Simulation summary

| compound | space group | case | theory | remark | result | experimental value |
|---|---|---|---|---|---|---|
| InGaSe3 | P6_1, #169 | - | r²SCAN+rVV10 | - | elastic constant C11 56.6 GPa; elastic constant C12 24.9 GPa; elastic constant C13 18.9 GPa; elastic constant C33 61.4 GPa; elastic constant C44 18.7 GPa | - |
| α-Ga4GeO8 | - | - | r²SCAN | - | static dielectric constant κ 10 | - |
| Cd4TeSe3 | R3m | F on Se's site, site 3a at 0 0 0.06 | r²SCAN+rVV10 with HSE06 band edges | further charges may be stable | E(-/+) - E_VBM 0.88 eV; E_CBM - E(-/+) 0.04 eV | - |
| film of SrF2(110) [Fm-3m] on RbErS2(10-14) [R-3m], fit 2 | - | - | r²SCAN+rVV10 with HSE06 band edges | 4f levels left out | valence-band edge of SrF2 above that of RbErS2 -4.76 eV; conduction-band edge of SrF2 above that of RbErS2 1.15 eV | - |
| CaLa5Se6 | C2/m | - | r²SCAN+rVV10 | - | ω_p 3.69 eV; r.m.s. Fermi speed 5.46 ×10⁵ m/s; bulk resistivity × electron mean free path 20.6 ×10⁻¹⁶ Ω m²; lowest free-carrier plasma energy 3.46 eV; highest plasma frequency ω_p in any direction 3.93 eV; resistivity–mean free path product along the best axis 18.7 ×10⁻¹⁶ Ω m² | - |
| Cu2SnO3 | Imm2 | - | r²SCAN + SOC | The undoped crystal's own electrons and holes change the coefficient by 10 μV/K or more up to 10²¹ per cm³ at 300 K, up to 10²¹ at 600 K and up to 10²¹ at 900 K, and the second set's often at heavier doping and lower temperature too. Those values, of which some even have their sign reversed, hang on the overlap, and on giving electrons and holes the same relaxation time. r2SCAN can close a real gap. HSE06 gives these bands no gap | S (undoped, τ ∝ 1/DOS, 300 K) 15 μV/K; S (undoped, τ ∝ 1/DOS, 600 K) -30 μV/K; S (undoped, τ ∝ 1/DOS, 900 K) -67 μV/K | - |
| WRh4Ir2 | C2/m, #12 | - | r²SCAN | - | tungsten 5d occupation number per atom 4.7; centroid of the occupied W 5d PDOS (E_F = 0) -3.65 eV; rhodium 4d occupation number per atom 8.2; centroid of the occupied Rh 4d PDOS (E_F = 0) -3.09 eV; iridium 5d occupation number per atom 7.8; centroid of the occupied Ir 5d PDOS (E_F = 0) -3.68 eV | - |
| HfZr2In | P4/mmm, #123 | - | HSE | doubtful: it includes the strain energy of another functional's geometry | formation energy per atom -0.2 eV atom⁻¹ | - |
| LiPtIn2 | Fm-3m | neutral Pt vacancy, 32-atom cell | GGA-PBEsol | - | density of states N(E) averaged over approximately E_F ± 0.4 eV 0.253 states/eV per atom | - |
| HfC2O5 | P-1, #2 | - | r²SCAN+rVV10 | - | formation energy per atom -2.1 eV atom⁻¹ | - |
| BaCuGa | Pnma | - | r²SCAN | - | D_calc 6.22 g/cm^3; formation energy with respect to competing phases 124 meV atom⁻¹; cohesive energy 3.14 eV atom⁻¹; electronic density of states at the Fermi level N(E_F) 0.32 per eV per atom | - |
| Ca4Al2Si2O11 | C2, #5 | - | r²SCAN | - | D_calc 3.63 g/cm^3; formation energy with respect to competing phases 35 meV atom⁻¹; cohesive energy 6.23 eV atom⁻¹ | - |
| RuPtZnAl | F-43m | - | r²SCAN | - | modulus of rigidity 109 GPa; Young's modulus 280 GPa; negative ratio of transverse to axial strain 0.28; D_calc 11.9 g/cm^3; bulk modulus of elasticity 215 GPa; universal anisotropy index A^U 0.10 | - |
| PrPt | Pnma | - | MACE-MPA-0 (a learned potential that was trained on PBE), at its own relaxed structure and not DFT's | - | formation energy per atom -1.1 eV atom⁻¹ | PrPt (Cmcm): formation enthalpy = -206.9 kJ/mol, or -1.072 eV/atom (298 K, high temperature calorimetry) |
| ZnZrTe2 | Amm2 | - | r²SCAN | - | tellurium 5p occupation number per atom 4.6; centroid of the occupied Te 5p PDOS (E_F = 0) -3.68 eV | - |
| MnOsGe | C2/m, #12 | - | r²SCAN | - | D_calc 12.53 g/cm^3; formation energy with respect to competing phases 77 meV atom⁻¹; cohesive energy 5.11 eV atom⁻¹; electronic density of states at the Fermi level N(E_F) 0.31 per eV per atom | - |
| HfSiO4 | I41/amd | -3% biaxial strain in the (001) plane | r²SCAN | - | frequency of the lowest Γ-point optical mode (negative values denote imaginary frequencies) 100.0 1/cm; average lattice thermal conductivity at 300 K 20.19 W m⁻¹ K⁻¹; in-plane (⊥ c) lattice thermal conductivity at 300 K 20.32 W m⁻¹ K⁻¹; lattice thermal conductivity κ_L along c at 300 K 19.93 W m⁻¹ K⁻¹; average lattice thermal conductivity of the isotopically pure crystal at 300 K 20.32 W m⁻¹ K⁻¹ | unstrained HfSiO4 (I41/amd): thermal conductivity = 11 W/(m K) (polycrystal, 295 K) |
| YAcO2Se | P4mm | - | r²SCAN | - | yttrium 4d occupation number per atom 1.3; band center ε_4d − E_VBM of occupied Y states -2.65 eV; actinium 6d occupation number per atom 1.3; band center ε_6d − E_VBM of occupied Ac states -2.53 eV; actinium 5f occupation number per atom 0.4; band center ε_5f − E_VBM of occupied Ac states -2.01 eV | - |
| Cs2BaI2Cl2 | I4/mmm, #139 | - | r²SCAN+rVV10 | - | chlorine 3p occupation number per atom 5.8; band center ε_3p − E_VBM of occupied Cl states -2.03 eV | - |
| SrNi2In2 | C2/m, #12 | - | GGA-PBEsol | without LO-TO splitting | maximum zone-center phonon frequency (no LO-TO splitting) 231 1/cm | - |
| diamond cubic Si | Fd-3m | Au on Si's site next to Se on Si's site | r²SCAN | - | lowest obtained energy ΔE_min at 3.85 Å defect spacing and charge -1, measured from the closest-pair configuration 0.84 eV; lowest obtained energy ΔE_min at 4.52 Å defect spacing and charge -1, measured from the closest-pair configuration 1.18 eV | - |
| film of YFeO3(100) [Pnma] on C(100) [Fd-3m] | - | - | r²SCAN+rVV10 with HSE06 band edges | - | valence-band edge of YFeO3 above that of C -1.17 eV; conduction-band edge of YFeO3 above that of C -2.85 eV | - |
| Fm-3m Au(100) on Pca21 CoAsS(010) | - | - | r²SCAN+rVV10 | this method failed a lab check: work of separation | ideal work of separation 1.36 J/m² | - |
| VMnIr2 | Pmm2 | - | r²SCAN | - | (ρλ)_max (worst transport axis) 32.8 ×10⁻¹⁶ Ω m² | - |
| RbGa(SeO4)2 | C2/m | - | r²SCAN | - | b-axis hole mass m_h,b 1.6 m_0; effective mass of holes in a direction inclined at 6° to [10−1] 5.8 m_0; effective mass of holes in a direction inclined at 6° to [101] 18 m_0 | - |
| GeSiC2 | R3m | - | HSE | - | calculated bandgap energy 1.1 eV | - |
| CoWP2 | P6_3/mmc, #194 | (11-20) facet, 8.2 Å slab | optB86b-vdW | doubtful: it includes the strain energy of another functional's geometry | surface energy 2.6 J/m² | - |
| HfPdPt | P-3m1, #164 | - | r²SCAN | - | unscreened free-electron (Drude) plasma energy 5.48 eV; lowest unscreened intraband plasma energy over electric-field directions 5.41 eV; lowest plasmon excitation energy 13.24 eV; solar absorptance α_s (opaque) 41 %; fraction of daylight transmitted by a 10-nm-thick film 27 %; spectral width of the hyperbolic regime 0.00 eV | - |
| BiMnO4 | I4_1md, #109 | - | r²SCAN+U | - | manganese 3d density of states at the Fermi energy per eV per manganese atom 0.19; bismuth 6s density of states at the Fermi energy per eV per bismuth atom 0.082; bismuth 6p density of states at the Fermi energy per eV per bismuth atom 0.013; oxygen 2p density of states at the Fermi energy per eV per oxygen atom 0.085 | - |
| V5Pd | C2/m, #12 | (100) facet, 4.4 Å slab | r²SCAN | doubtful | mean NN distance 2.537 Å; vertical distance between the film's topmost and bottommost nuclei 2.970 Å; min. internuclear distance 2.508 Å | - |
| Sc5CS4 | I4/m | - | r²SCAN | - | color coordinate L* 46; a* 10; CIELAB yellow-blue coordinate b* -16; C*_ab 19 | - |
| Ca2NiSi3 | Fddd, #70 | (134) facet, spin-unpolarized | r²SCAN | - | surface energy 1.2 J/m² | - |